DFT results

We ran WC on CrPt5 (P4/mmm, #123) and found that its average volume per atom is 14.5 Å³ per atom. We ran PBEsol on B2NAs (P-4m2, #115) (P = 7.5 GPa) and found that its minimum optical phonon frequency ω_min at the Γ point (imaginary modes negative) is 301.4 cm⁻¹. We ran r²SCAN on Y5ScIn6 (Immm) and found that its bare plasma frequency ω_pl is 3.45 eV, its root-mean-square Fermi velocity is 4.92 ×10⁵ m/s, its λ × ρ_0 is 23.7 ×10⁻¹⁶ Ω m², its lowest free-carrier plasma energy is 3.36 eV, its maximum Drude plasma frequency is 3.59 eV and its ρ × λ (best axis) is 22.1 ×10⁻¹⁶ Ω m². When La2CuRhO6 (P21/c, #14) is calculated with r²SCAN, the calculated band gap of the insulating spin channel is 2.21 eV. We ran HSE06 on Cu2NiMn3O8 (R-3m, #166) and found that its calculated minimum vertical gap between the valence and conduction bands is 0.82 eV. We ran r²SCAN on ZnAs (zinc monoarsenide) (P-1, #2) and found that its absorption cross section per particle volume (C_abs/V) for a small sphere immersed in water, 400 to 700 nm is 6.6 μm²/μm³ and its absorption cross section per particle volume (C_abs/V) for a small sphere immersed in water, 700 to 1350 nm is 2.2 μm²/μm³. We ran r2SCAN+rVV10 with HSE06 band edges on K2PdCl4(201) with a SrMg2As2(10-11) overlayer and found that its valence band offset E_v(SrMg2As2) − E_v(K2PdCl4) is 2.49 eV and its conduction band offset E_c(SrMg2As2) − E_c(K2PdCl4) is 1.30 eV. When Cl_O in BaAl4O7 (Pnma, #62) (8d site (0.11, 0.61, 0.65)) is calculated with r2SCAN with HSE06 band edges (remark: further charges may be stable), the (+1/-1) charge transition level above the VBM is 5.71 eV and the (+1/-1) charge transition level below the CBM is 0.33 eV. When Li5HBr3F (Cm, #8) is calculated with PBEsol, the average volume per atom is 18.7 Å³ per atom. We ran SCAN+rVV10 on LaBiO2S (I4mm, #107) and found that its average volume per atom is 18.4 Å³ per atom. We ran r2SCAN+rVV10 on Tl3CrPu2Se6 (C2/m) and found that its 5f orbital population per Pu atom (occupied states) is 5.3, its Pu 5f-band center vs. VBM (occupied states) is -0.86 eV, its 4p orbital population per Se atom (occupied states) is 4.5 and its Se 4p-band center vs. VBM (occupied states) is -2.84 eV. When Gd2V2O7 (P-1, #2) is calculated with r2SCAN+U shifted to the HSE06 gap, the calculated excess of the optical onset over the energy gap is 0.11 eV, the E_onset (direct absorption, α = 10/μm) is 3.65 eV, the α at 589 nm (direct transitions only) is 0.00 per μm and the ideal PCE at 0.5 μm absorber thickness (direct transitions only) is 6.9 %. We ran r2SCAN with HSE06 band edges on Al on Zr's site in La2Zr2O7 (C2/m) (in the growth that favours it most) (remark: further charges may be stable) and found that its formation energy with the Fermi level at midgap is 0.75 eV. When AgScF5 (Immm, #71) is calculated with r2SCAN and HSE06 (remark: has imaginary modes), the electronic dielectric constant is 2.47, the optical refractive index is 1.57, the Δn is 0.151, the electronic zero-frequency reflectivity R(0) is 0.050, the optical polarizability is 8.41 Å³ per formula unit and the wavenumber of the highest-lying longitudinal polar phonon is 685 cm⁻¹. When neutral V_Al in MnAlSi (Pnma, #62) (24-atom supercell) is calculated with PBEsol+SOC (remark: doubtful: the moment doesn't fit the electron count, so bands are partly filled on this k-mesh), the total magnetic moment per cell is 2.873 μ_B, the max. atomic spin moment m_s is 0.831 μ_B and the maximum magnitude of the site-projected orbital moment is 0.024 μ_B. We ran r²SCAN on CaAuGa3 (I4mm) and found that its B_0 is 74 GPa. When MoP (molybdenum phosphide) (P-6m2, #187) is calculated with PET-OMAD-S (machine-learned potential) (remark: without LO-TO splitting), the highest Γ-point phonon frequency is 401 cm⁻¹. When MoP (P-6m2) is measured, the highest zone-centre phonon is 409 cm⁻¹ (single crystal, Raman at room temperature). We ran r2SCAN+U+rVV10 shifted to the HSE06 gap on FeBr3 (R-3) and found that its ordinary refractive index at 589 nm is 2.84 and its refractive index for 589 nm light polarised parallel to the c-axis is 2.53. When the TiWNi2Si2 (0 1 0) surface (P21/m, #11) (thickness t = 5.4 Å) is calculated with r²SCAN, the ⟨d_NN⟩ is 2.337 Å, the slab thickness between the outermost nuclei is 4.035 Å and the smallest interatomic separation is 2.234 Å. We ran r²SCAN on Sr6AlRu2O12 (C2/m, #12) and found that its 4d-projected local density of states at the Fermi level per eV per strontium atom is 0.047, its 3p-projected local density of states at the Fermi level per eV per aluminum atom is 0.006, its 4d-projected local density of states at the Fermi level per eV per ruthenium atom is 1.84 and its 2p-projected local density of states at the Fermi level per eV per oxygen atom is 0.16. When o-MoRuP is calculated with r²SCAN, the imaginary dielectric function ε_2 (interband only) at 3 eV is 20 and the imaginary dielectric function ε_2 (interband only) at 5 eV is 13. We ran r²SCAN on Sr4Au9Ga13 (P-6m2, #187) and found that its bare plasma frequency ω_pl is 3.77 eV, its root-mean-square Fermi velocity is 5.46 ×10⁵ m/s, its λ × ρ_0 is 20.1 ×10⁻¹⁶ Ω m², its lowest free-carrier plasma energy is 2.88 eV, its maximum Drude plasma frequency is 5.10 eV and its ρ × λ (best axis) is 11.3 ×10⁻¹⁶ Ω m². We ran r2SCAN+rVV10 on MoSbOF9 (P21/c, #14) and found that its mean on-site interatomic force constant (IFC) for Mo is 955 N/m, its mean on-site interatomic force constant (IFC) for Sb is 806 N/m, its mean on-site interatomic force constant (IFC) for O is 360 N/m and its mean on-site interatomic force constant (IFC) for F is 178 N/m. When YMn2AlC (Cmcm) is calculated with r²SCAN, the heat of formation is -0.27 eV/atom.